Computed values

Measurements on unstrained MgTe (zincblende, F-43m) find a band gap of 3.4 eV (direct, low temperature).
Task: estimate the DSH result for magnesium telluride (F-43m) (uniaxial strain ε = +2% along [110]).
Answer: calculated band gap 3.64 eV

Experimentally, Bi4Ti3O12 (orthorhombic layered perovskite (Aurivillius), Aea2) at ambient pressure has a band gap of 3.33 eV (powder, UV-vis diffuse reflectance spectroscopy).
Task: estimate the DFT-PBEsol result for tetragonal BIT (2.5 GPa).
Answer: calculated band gap 1.76 eV

Q: What does DFT-PBEsol give for magnesium boronitride (P4/mmm)?
A: The calculated band gap is 0.15 eV.

Q: What does DFT-HSE06 give for TiS5 (Cmcm)?
A: The calculated band gap is 0.00 eV.

Q: What does DD-r2SCANH give for ordered Mg0.5Hg0.5O (R-3m) (16 GPa)?
A: The calculated band gap is 3.26 eV.

Q: What does r2SCAN+D3(BJ) give for Nb3Mo2Ru5 (P4/mmm)?
A: The calculated band gap is 0.00 eV.

Q: What does HSEsol give for Sr2Rh3Zn (R-3m) (on the lattice of La2Rh3Zn)?
A: The calculated band gap is 0.00 eV.

Experiment gives GeSe (Pnma) a band gap of 1.13 eV (single crystal, room-temperature absorption).
Task: estimate the DFT-HSE06 result for GeSe (Cmcm).
Answer: calculated band gap 0.00 eV

Q: What does DFT-HSE06 give for Sr2AlNbO6 (Fm-3m)?
A: The calculated band gap is 4.61 eV.

Q: What does DFT-r2SCAN give for V4AuGeC2 (P-6m2)?
A: The calculated band gap is 0.00 eV.

Q: What does DFT-HSE06 give for CoNiAlSi2 (Pm)?
A: The calculated band gap is 0.00 eV.

Q: What does DFT-HSE06 give for BaCa7Hf12O32 (Cm)?
A: The calculated band gap is 5.82 eV.